First-principles data

## RbMn3O8 in C2/m
r2SCAN+U results
theoretical minimum direct band gap: 0.15 eV

## BaSe$_3$ in P2$_1$2$_1$2
HSE results
theoretical minimum direct band gap: 1.32 eV
bandgap calculated with spin–orbit coupling (SOC): 1.16 eV
experimental value: BaSe3 (P-421m): smallest direct gap 1.7 eV (powder, optical absorption edge), band gap 1.6 eV (powder, optical absorption edge)